rock-salt YSe (Fm-3m, no. 225) by PET-OMat-S (machine-learned potential) → isotropic aggregate V_P 4.095 km/s, polycrystalline transverse sound velocity 1.713 km/s, elastic Debye temperature θ_D 200.0 K
InGaAlP3 (Imm2) by DFT-PBEsol → isotropic aggregate V_P 5.918 km/s, polycrystalline transverse sound velocity 3.302 km/s, elastic Debye temperature θ_D 391.4 K
AlInP2 (P3m1, no. 156), biaxial ε_∥ = -4.5%, (0001) plane by DFT-PBEsol → isotropic aggregate V_P 6.053 km/s, polycrystalline transverse sound velocity 3.031 km/s, elastic Debye temperature θ_D 365.2 K
Tl3Ca (Pm-3m, no. 221) by PET-OMAD-S (machine-learned potential) → isotropic aggregate V_P 2.404 km/s, polycrystalline transverse sound velocity 1.250 km/s, elastic Debye temperature θ_D 138.9 K
PbMg3S4 (Pm-3m, no. 221) by DFT-PBEsol → isotropic aggregate V_P 5.476 km/s, polycrystalline transverse sound velocity 3.186 km/s, elastic Debye temperature θ_D 387.5 K
Li3NaTe2 (Pn-3m, no. 224) by DFT-PBEsol → isotropic aggregate V_P 3.619 km/s, polycrystalline transverse sound velocity 2.033 km/s, elastic Debye temperature θ_D 229.9 K
galena (PbS) (Fm-3m), started as rocksalt by DFT (LDA) → isotropic aggregate V_P 3.793 km/s, polycrystalline transverse sound velocity 2.105 km/s, elastic Debye temperature θ_D 238.5 K; vs expt.: longitudinal speed of sound = 3.77 km/s (galena, mean value for mineral), transverse speed of sound = 1900 m/s (300 K, ultrasonic pulse-echo), Debye temperature = 227 K (cubic, single crystal)
B1 HfN, external pressure of 6 GPa by PET-OMAD-S (machine-learned potential) → isotropic aggregate V_P 5.787 km/s, polycrystalline transverse sound velocity 3.366 km/s, elastic Debye temperature θ_D 498.2 K; vs expt.: HfN (B1, Fm-3m) at ambient pressure: Debye temperature = 421 K (calorimetric, computed per mole of metal atoms, not per mole of all atoms, low-temperature specific heat)
L21 AlNi2Zr by PET-OMAD-S (machine-learned potential) → isotropic aggregate V_P 5.336 km/s, polycrystalline transverse sound velocity 2.289 km/s, elastic Debye temperature θ_D 320.5 K; vs expt.: Debye temperature = 276 K (Heusler)
AlAs, +0.5% strain applied along the [111] axis by DFT-PBEsol → isotropic aggregate V_P 5.796 km/s, polycrystalline transverse sound velocity 3.277 km/s, elastic Debye temperature θ_D 382.1 K; vs expt.: unstrained AlAs (F-43m): longitudinal speed of sound = 5.7 km/s (approximate, derived from GaAs/AlAs superlattice line frequencies with elastic model, along growth axis, Raman folded acoustic phonons); unstrained AlAs (sphalerite, F-43m): Debye temperature = 417 K
CsCl-type PdCa by PET-MAD-S 1.6 (machine-learned potential) → isotropic aggregate V_P 4.089 km/s, polycrystalline transverse sound velocity 2.051 km/s, elastic Debye temperature θ_D 246.6 K
BN (F-43m, no. 216), biaxial ε_∥ = -3%, (001) plane by DFT-PBEsol → isotropic aggregate V_P 16.60 km/s, polycrystalline transverse sound velocity 10.66 km/s, elastic Debye temperature θ_D 1963 K; vs expt.: unstrained BN (zinc blende, F-43m): longitudinal speed of sound = 16420 m/s (average calculated from measured elastic moduli), transverse speed of sound = 11200 m/s (orientational average, inelastic X-ray scattering); unstrained BN (zincblende, F-43m): Debye temperature = 1700 K (derived from infrared spectrum, infrared spectroscopy)
Ag4Mg4Sb3As (P-43m, no. 215) by DFT-PBEsol → isotropic aggregate V_P 3.891 km/s, polycrystalline transverse sound velocity 1.698 km/s, elastic Debye temperature θ_D 204.0 K
rock-salt KI, external pressure of 1 GPa by PET-OMAD-S (machine-learned potential) → isotropic aggregate V_P 2.743 km/s, polycrystalline transverse sound velocity 1.351 km/s, elastic Debye temperature θ_D 132.1 K; vs expt.: KI (Fm-3m) at ambient pressure: longitudinal speed of sound = 2.57 km/s (298 K); KI (NaCl structure, Fm-3m) at ambient pressure: Debye temperature = 125.4 K (from elastic constants); KI (rock salt, Fm-3m) at ambient pressure: transverse speed of sound = 1.382 km/s (single crystal, 295 K, Hill average of single-crystal constants, ultrasonic pulse)
KF (Fm-3m) by DFT-PBEsol → isotropic aggregate V_P 4.749 km/s, polycrystalline transverse sound velocity 2.659 km/s, elastic Debye temperature θ_D 331.9 K; vs expt.: longitudinal speed of sound = 4.64 km/s (at 298 K), transverse speed of sound = 2.549 km/s (rock salt, 300 K, Hill average of single-crystal constants, ultrasonic pulse), Debye temperature = 336 K (cubic)
CsCl-type GaIr by DFT-PBEsol → isotropic aggregate V_P 4.459 km/s, polycrystalline transverse sound velocity 1.804 km/s, elastic Debye temperature θ_D 253.9 K
AlInN2 (Cm) by DFT-PBEsol → isotropic aggregate V_P 6.994 km/s, polycrystalline transverse sound velocity 3.778 km/s, elastic Debye temperature θ_D 536.6 K
cubic antiperovskite Ca3NSb by DFT-PBEsol → isotropic aggregate V_P 5.906 km/s, polycrystalline transverse sound velocity 3.730 km/s, elastic Debye temperature θ_D 434.3 K
rock-salt NbC, external pressure of 2.5 GPa by PET-OMAD-S (machine-learned potential) → isotropic aggregate V_P 7.596 km/s, polycrystalline transverse sound velocity 4.162 km/s, elastic Debye temperature θ_D 622.5 K; vs expt.: NbC (Fm-3m) at ambient pressure: Debye temperature = 742 K (from elastic constants, per gram-atom of alloy)
Ca3GeP (Pm-3m) by PET-OMat-S (machine-learned potential) → isotropic aggregate V_P 5.277 km/s, polycrystalline transverse sound velocity 3.069 km/s, elastic Debye temperature θ_D 321.5 K
TiZr2B6 (R-3m, no. 166) by DFT-PBEsol → isotropic aggregate V_P 10.08 km/s, polycrystalline transverse sound velocity 6.550 km/s, elastic Debye temperature θ_D 1007 K
α-Li2O by DFT-PBEsol → isotropic aggregate V_P 9.347 km/s, polycrystalline transverse sound velocity 5.891 km/s, elastic Debye temperature θ_D 963.8 K
AlSb, external pressure of 4 GPa by PET-OMAD-S (machine-learned potential) → isotropic aggregate V_P 4.768 km/s, polycrystalline transverse sound velocity 2.477 km/s, elastic Debye temperature θ_D 274.3 K; vs expt.: AlSb (F-43m) at ambient pressure: longitudinal speed of sound = 4.85 km/s (298 K), transverse speed of sound = 2.84 km/s, Debye temperature = 292 K (referred to 0 K)
NbTi2B6 (R-3m, no. 166) by DFT-PBEsol → isotropic aggregate V_P 10.67 km/s, polycrystalline transverse sound velocity 6.845 km/s, elastic Debye temperature θ_D 1091 K